DFT results

Crystal & measured & Theory & Atomic volume [Å3/atom] \\
\hline
beta-ZnMoO4 & ZnMoO4 (P-1): volume 14.27 Å³/atom (diffraction) & r2SCAN+D4 & 10.8 \\